First-principles data

orthorhombic Y6ScPd3 (Cmc2_1)
functional: DFT-r2SCAN
average Bader volume per Y atom: 21.0 Å3
average Bader volume per Sc atom: 26.5 Å3
average Bader volume per Pd atom: 38.4 Å3

cubic Zn2La (Fd-3m)
functional: DFT-PBEsol
crystallographic density D_x: 7.416 g/cc
average nearest-neighbor distance: 2.934 angstrom
cell parameter a: 7.846 angstrom
avg. NN distance at the La site (16 neighbors): 3.289 angstrom

monoclinic Ba2YTaO6 (C2/m)
functional: DFT-r2SCAN
average partial charge on barium by Bader partitioning: 1.58 e
average partial charge on yttrium by Bader partitioning: 2.21 e
average partial charge on tantalum by Bader partitioning: 3.00 e
average partial charge on oxygen by Bader partitioning: -1.40 e

Ca3SnO (100)/MgTa2O6 (100) stack
functional: r2SCAN+rVV10
work of separation: 1.34 J/m²
minimum distance across the interface d_min: 1.91 angstrom
interfacial dipole: -2.88 eV

orthorhombic YTaRh2Sb2 (Pmn2_1)
functional: DFT-r2SCAN
hull distance: 0.0 meV per atom
cohesive energy (E_coh): 5.58 eV/atom
crystallographic density D_x: 9.40 g/cc
E_form (SOC): -0.901 eV/atom

rhombohedral Ga7N5P2 (R3m)
functional: PET-OMat-S (machine-learned potential)
lowest Γ-point phonon frequency excluding acoustic modes (imaginary reported as negative): 50.08 cm^-1

orthorhombic SnGeO4 (Cmmm), +2.4% equibiaxial strain in (100), other strain components zero
functional: sX-LDA
theoretical E_gap: 2.24 eV

C3H9Br2ISe (C2/c)
functional: DFT-PBEsol
remark: doubtful
electron effective mass m*: 3.75 m₀

Sr2SnS4 (100)/SiC (110) [F-43m] heterostructure
functional: r2SCAN+rVV10 with HSE06 band edges
VBM of Sr2SnS4 relative to SiC: -0.89 eV
CBM of Sr2SnS4 relative to SiC: 0.47 eV

orthorhombic Zr2ZnIn3 (Cmmm)
functional: DFT-r2SCAN
44 component of the elastic stiffness tensor in Voigt notation: 67.6 GPa
55 component of the elastic stiffness tensor in Voigt notation: 74.8 GPa
66 component of the elastic stiffness tensor in Voigt notation: 53.5 GPa

tetragonal LaY2Au2 (P4/mbm)
functional: DFT-r2SCAN
bandgap calculated with spin–orbit coupling (SOC): 0.00 eV

BiNbO4 (Cm)
functional: MACE-MPA-0 (machine-learned potential)
volume: 16.4 A^3/atom
observed: BiNbO4 (P-1): volume 13.55 Å³/atom (diffraction)

tetragonal BaMnAsF (P4/nmm)
functional: DFT-r2SCAN
hull distance: 0.0 meV per atom
cohesive energy (E_coh): 4.48 eV/atom
crystallographic density D_x: 5.44 g/cc

cubic ZnPtSn (F-43m)
functional: DFT (LDA)
lowest Γ-point phonon frequency excluding acoustic modes (imaginary reported as negative): 143.5 cm^-1

orthorhombic CsNaAs3 (Fmmm)
functional: r2SCAN+rVV10
volume: 31.3 A^3/atom

hexagonal Ta4AlC2As (P-6m2)
functional: DFT-r2SCAN
As-site V_zz: -1.11 ×10²¹ V/m²
EFG asymmetry parameter η at the As site: 0.00
absolute value of the nuclear quadrupole coupling constant of arsenic: 8.38 MHz
highest NQR transition frequency for As: 4.19 MHz